Simulation summary

r²SCAN run on Mg2HfO4 (space group #12) finished: SOC-corrected cohesive energy = 6.21 eV atom⁻¹
r²SCAN+rVV10 with HSE06 band edges run on MgB9N(0001) (R-3m) covered by Pd(111) (Fm-3m) (remark: this method failed a lab check: a barrier's change between two metals on one substrate) finished: barrier height Φ_Bn = 1.24 eV, barrier height Φ_Bp = 1.11 eV
r²SCAN+rVV10 run on FePt (iron platinum) (space group #51) finished: density of states within about 0.4 eV of the Fermi energy = 0.700 states/eV per atom, highest spin magnetic moment among all atomic sites = 3.236 Bohr magnetons; vs experiment: FePt (CuAuI type, P4/mmm): ordered moment = 2.8 μB (for Fe, 300 K, ordered, moment parallel to c, neutron diffraction)
r²SCAN+U run on NiPt2O6 (space group #162), at 600 K finished: phonon frequency at 50% of cumulative κ_lat (grain size 100 nm) = 98 cm^-1, phonon frequency at 90% of cumulative κ_lat (grain size 100 nm) = 206 cm^-1
r²SCAN run on SrCa2Mg3 (space group P4/mmm) finished: distance between the nearest calcium and magnesium atoms = 3.43 angstrom, distance between the nearest strontium and magnesium atoms = 3.63 angstrom
r²SCAN+rVV10 with HSE06 band edges run on BiS2 (bismuth disulfide) (space group #12), Se_S defect, site 4i at 0.46 0 0.05, in the growth that favours it most (remark: further charges may be stable) finished: formation energy at the VBM for charge state +2 = -0.34 eV, formation energy at the VBM for charge state 0 = 0.01 eV, formation energy at the VBM for charge state -2 = 2.79 eV
r²SCAN+rVV10 run on InGa5I6 (space group #12) finished: mean atoms-in-molecules (AIM) basin volume for In = 30.4 Å³, mean atoms-in-molecules (AIM) basin volume for Ga = 24.5 Å³, mean atoms-in-molecules (AIM) basin volume for I = 45.1 Å³
r²SCAN+D4 run on CuC4N2H4Cl2 (space group #12), at 3 GPa finished: volume per atom = 10 A^3/atom; vs experiment: CuC4N2H4Cl2 (C2/m) at ambient pressure: volume = 11.66 Å³/atom (293 K, diffraction)
PET-OMat-S (machine-learned potential) run on Hg3Mn4S3Te4 (space group #160) finished: volume per atom = 30 A^3/atom
r²SCAN run on Mg6PdCd2 (space group #189) finished: unscreened free-electron (Drude) plasma energy = 6.01 eV, minimum unscreened ħω_p over polarizations = 5.66 eV, lowest plasmon energy ħω_pl = 9.75 eV, quasi-static Q_LSPR (−ε_1/ε_2) at 633 nm = 1.1, solar energy absorption of an opaque layer = 19 %, daylight transmittance of a 10 nm film = 18 %
HSE06+SOC run on Ag2BeSnSe4 (space group #82), electron carriers finished: maximum S²σ/τ at room temperature for abs(S) ≥ 100 μV/K = 1.5 ×10¹⁰ W/(m K² s), maximum S²σ/τ at 600 K for abs(S) ≥ 100 μV/K = 4.1 ×10¹⁰ W/(m K² s), maximum S²σ/τ at 900 K for abs(S) ≥ 100 μV/K = 14 ×10¹⁰ W/(m K² s)
r²SCAN50 run on HgGaSbS (space group #160) finished: computed energy band gap = 2.4 eV